First-principles data

formula	symmetry	system	functional	remark	result	experiment
KLiPaS3	P21/m	-	r²SCAN+rVV10	-	conduction-band effective mass 11.00 m_0	-
tetragonal NbP (103) on top of cubic CdF2 (111)	-	-	r²SCAN+rVV10	this method failed a lab check: work of separation	interfacial work of separation 0.908 J/m2	-
Mn5Fe2	C2/c	-	r2SCAN	-	atomic volume 13 Å^3/atom	-
C16H12N6O2	P21/c	-	r²SCAN+rVV10	-	conduction-band effective mass at 3° from the a axis 1.1 m_0; electron effective mass at 3° from the normal to the ab plane 2.8 m_0; effective electron mass in the b direction 3.5 m_0	-
YScO3–BiY0.5Ga0.5O3 heterointerface (substrate: YScO3(001))	-	-	a dielectric-dependent hybrid + spin-orbit coupling	-	valence-band offset (YScO3 minus BiY0.5Ga0.5O3) -0.959 eV; theoretical band gap of YScO3 6.718 eV; theoretical band gap of BiY0.5Ga0.5O3 3.563 eV	-
C13H8BrI2NO	P-1	-	r²SCAN+rVV10	-	formation energy per atom 0.0 eV atom⁻¹	-
TaSe2 (tantalum diselenide)	P-6m2	-	r²SCAN+D3(BJ)	-	cell parameter a 3.450 Å; cell parameter along the c axis 25.68 Å; density ρ 8.501 g/cm^3; mean nearest-neighbor separation 2.593 Å	a = 3.43 Å (4Ha), density 8.665 g/cm³ (4Ha)
Mg2CdZnTe4	Pm	-	AK13	-	direction-averaged hole mass mh (harmonic mean) 0.468 m_0	-
BiSbSe3	Pmn21	sheet, 2 layers	LDA	-	cleavage energy 0.3 J/m2	-
YTe (yttrium monotelluride)	P4/nmm	-	r²SCAN+rVV10	-	atomic volume 29 Å^3/atom	YTe (Fm-3m): volume 28.57 Å³/atom (diffraction)
YPdAuSi2	I-4m2	-	r2SCAN	-	formation energy per atom -0.8 eV atom⁻¹	-
CsPbI3 (cesium lead iodide)	Cmcm	-	PBEsol	-	atomic volume 44 Å^3/atom	CsPbI3 (Pnma): volume 44.39 Å³/atom (293 K, diffraction)
La4Bi2O9	P1	Dy incorporated on the La sublattice, at (0, 0, 0) on Wyckoff site 1a, growth optimized to form this defect	r²SCAN with HSE06 band edges	further charges may be stable	formation energy ΔEf with the Fermi level at the center of the bandgap 0.18 eV	-
KSnS3	P-1	-	r²SCAN+rVV10 shifted to the HSE06 gap	-	refractive index nb at 589 nm 2.21; RI at 589 nm (vibration direction 27° from a) 2.48; principal index of refraction at λ = 589 nm with vibration direction 13° from c 2.65	-
Sr2Cu2ZnO2S2	I4/mmm	-	r²SCAN + spin-orbit coupling	-	hole-band spin splitting 0.00 meV; linear spin-splitting coefficient for holes 0.00 eV Å; conduction-electron spin splitting 0.00 meV; spin-splitting parameter α of the conduction band 0.00 eV Å	-
SrCuO2(O2)	P-1	-	r2SCAN	-	elastic stiffness constant C24 -7.2 GPa; elastic stiffness constant C25 0.3 GPa; elastic stiffness constant C26 13.5 GPa; elastic stiffness constant C34 -13.6 GPa; elastic stiffness constant C35 7.7 GPa; elastic stiffness constant C36 -14.8 GPa	-